Calculated properties

When zircon-type LuPO4 (I41/amd) is calculated with r²SCAN, the heat capacity C$_v$ at 50 K is 13.8 J/(mol K), the heat capacity C$_v$ at 100 K is 40.2 J/(mol K), the heat capacity C$_v$ at 200 K is 76.8 J/(mol K), the heat capacity C$_v$ at 298 K is 98.4 J/(mol K), the heat capacity C$_v$ at 600 K is 129.6 J/(mol K) and the heat capacity C$_v$ at 1000 K is 141.6 J/(mol K). When it is measured, the heat capacity is 99.72 J/(mol K) (298.15 K, fit to adiabatic and drop calorimetry).

We ran r²SCAN on NaZnP (P4/nmm) and found that its heat capacity C$_v$ at 50 K is 19.2 J/(mol K), its heat capacity C$_v$ at 100 K is 45.6 J/(mol K), its heat capacity C$_v$ at 200 K is 64.8 J/(mol K), its heat capacity C$_v$ at 298 K is 69.9 J/(mol K), its heat capacity C$_v$ at 600 K is 73.5 J/(mol K) and its heat capacity C$_v$ at 1000 K is 74.4 J/(mol K).

We ran r²SCAN on tetragonal ordered Ba$_{0.75}$Ca$_{0.25}$F$_2$ (No. 139) and found that its heat capacity C$_v$ at 50 K is 16.2 J/(mol K), its heat capacity C$_v$ at 100 K is 41.4 J/(mol K), its heat capacity C$_v$ at 200 K is 62.7 J/(mol K), its heat capacity C$_v$ at 298 K is 69.0 J/(mol K), its heat capacity C$_v$ at 600 K is 73.2 J/(mol K) and its heat capacity C$_v$ at 1000 K is 74.4 J/(mol K).

When rhombohedral Mg$_2$ScNbO$_6$ (No. 146) is calculated with r²SCAN, the heat capacity C$_v$ at 50 K is 12 J/(mol K), the heat capacity C$_v$ at 100 K is 57 J/(mol K), the heat capacity C$_v$ at 200 K is 142 J/(mol K), the heat capacity C$_v$ at 298 K is 186 J/(mol K), the heat capacity C$_v$ at 600 K is 230 J/(mol K) and the heat capacity C$_v$ at 1000 K is 242 J/(mol K).

We ran r²SCAN on SmRuAsO (P4/nmm) and found that its heat capacity C$_v$ at 50 K is 22.0 J/(mol K), its heat capacity C$_v$ at 100 K is 49.6 J/(mol K), its heat capacity C$_v$ at 200 K is 78.0 J/(mol K), its heat capacity C$_v$ at 298 K is 88.4 J/(mol K), its heat capacity C$_v$ at 600 K is 96.4 J/(mol K) and its heat capacity C$_v$ at 1000 K is 98.4 J/(mol K).

We ran r²SCAN+rVV10 on triclinic ScPSe$_2$S$_2$ (No. 2) and found that its heat capacity C$_v$ at 50 K is 36.6 J/(mol K), its heat capacity C$_v$ at 100 K is 77.4 J/(mol K), its heat capacity C$_v$ at 200 K is 117.0 J/(mol K), its heat capacity C$_v$ at 298 K is 132.0 J/(mol K), its heat capacity C$_v$ at 600 K is 144.6 J/(mol K) and its heat capacity C$_v$ at 1000 K is 147.6 J/(mol K).

We ran r²SCAN+U on rhombohedral Y$_3$CrO$_6$ (No. 148) and found that its heat capacity C$_v$ at 50 K is 20 J/(mol K), its heat capacity C$_v$ at 100 K is 70 J/(mol K), its heat capacity C$_v$ at 200 K is 154 J/(mol K), its heat capacity C$_v$ at 298 K is 196 J/(mol K), its heat capacity C$_v$ at 600 K is 234 J/(mol K) and its heat capacity C$_v$ at 1000 K is 244 J/(mol K).

We ran r²SCAN on CsTcO4 (Pnma) and found that its heat capacity C$_v$ at 50 K is 55.2 J/(mol K), its heat capacity C$_v$ at 100 K is 76.2 J/(mol K), its heat capacity C$_v$ at 200 K is 100.8 J/(mol K), its heat capacity C$_v$ at 298 K is 115.2 J/(mol K), its heat capacity C$_v$ at 600 K is 136.2 J/(mol K) and its heat capacity C$_v$ at 1000 K is 144.0 J/(mol K).

We ran r²SCAN on cubic Ni$_7$Zn$_6$Ge$_2$ (No. 227) and found that its heat capacity C$_v$ at 50 K is 92 J/(mol K), its heat capacity C$_v$ at 100 K is 230 J/(mol K), its heat capacity C$_v$ at 200 K is 326 J/(mol K), its heat capacity C$_v$ at 298 K is 351 J/(mol K), its heat capacity C$_v$ at 600 K is 368 J/(mol K) and its heat capacity C$_v$ at 1000 K is 372 J/(mol K).

When rhombohedral ZnAl$_4$As$_4$Se (No. 160) is calculated with r²SCAN, the heat capacity C$_v$ at 50 K is 56 J/(mol K), the heat capacity C$_v$ at 100 K is 125 J/(mol K), the heat capacity C$_v$ at 200 K is 197 J/(mol K), the heat capacity C$_v$ at 298 K is 223 J/(mol K), the heat capacity C$_v$ at 600 K is 242 J/(mol K) and the heat capacity C$_v$ at 1000 K is 247 J/(mol K).

We ran r²SCAN on monoclinic Cs$_2$CdV$_2$O$_6$Cl$_2$ (No. 8) and found that its heat capacity C$_v$ at 50 K is 109 J/(mol K), its heat capacity C$_v$ at 100 K is 176 J/(mol K), its heat capacity C$_v$ at 200 K is 234 J/(mol K), its heat capacity C$_v$ at 298 K is 264 J/(mol K), its heat capacity C$_v$ at 600 K is 302 J/(mol K) and its heat capacity C$_v$ at 1000 K is 316 J/(mol K).

When RuSbO4 (I41md) is calculated with r²SCAN, the heat capacity C$_v$ at 50 K is 9.6 J/(mol K), the heat capacity C$_v$ at 100 K is 37.2 J/(mol K), the heat capacity C$_v$ at 200 K is 82.2 J/(mol K), the heat capacity C$_v$ at 298 K is 108.6 J/(mol K), the heat capacity C$_v$ at 600 K is 136.8 J/(mol K) and the heat capacity C$_v$ at 1000 K is 144.6 J/(mol K).

When orthorhombic AgHgSI (No. 51) is calculated with r²SCAN+rVV10, the heat capacity C$_v$ at 50 K is 58.4 J/(mol K), the heat capacity C$_v$ at 100 K is 76.8 J/(mol K), the heat capacity C$_v$ at 200 K is 91.2 J/(mol K), the heat capacity C$_v$ at 298 K is 95.6 J/(mol K), the heat capacity C$_v$ at 600 K is 98.8 J/(mol K) and the heat capacity C$_v$ at 1000 K is 99.2 J/(mol K).

We ran r²SCAN on monoclinic Na$_2$Ti$_6$O$_{13}$ (No. 12) and found that its heat capacity C$_v$ at 50 K is 59 J/(mol K), its heat capacity C$_v$ at 100 K is 160 J/(mol K), its heat capacity C$_v$ at 200 K is 313 J/(mol K), its heat capacity C$_v$ at 298 K is 395 J/(mol K), its heat capacity C$_v$ at 600 K is 483 J/(mol K) and its heat capacity C$_v$ at 1000 K is 508 J/(mol K). Measurements on Na2Ti6O13 (C2/m) find a heat capacity of 397.3 J/(mol K) (powder, 298.15 K, Stuve's low-temperature calorimetry merged with drop calorimetry).

We ran r²SCAN on monoclinic Cu$_2$In$_2$SiS$_6$ (No. 9) and found that its heat capacity C$_v$ at 50 K is 81 J/(mol K), its heat capacity C$_v$ at 100 K is 152 J/(mol K), its heat capacity C$_v$ at 200 K is 219 J/(mol K), its heat capacity C$_v$ at 298 K is 245 J/(mol K), its heat capacity C$_v$ at 600 K is 266 J/(mol K) and its heat capacity C$_v$ at 1000 K is 272 J/(mol K).

We ran r²SCAN+rVV10 on trigonal ordered Rb$_{1.5}$K$_{0.5}$NaBi (No. 156) and found that its heat capacity C$_v$ at 50 K is 65.6 J/(mol K), its heat capacity C$_v$ at 100 K is 88.0 J/(mol K), its heat capacity C$_v$ at 200 K is 96.4 J/(mol K), its heat capacity C$_v$ at 298 K is 98.4 J/(mol K), its heat capacity C$_v$ at 600 K is 99.6 J/(mol K) and its heat capacity C$_v$ at 1000 K is 99.6 J/(mol K).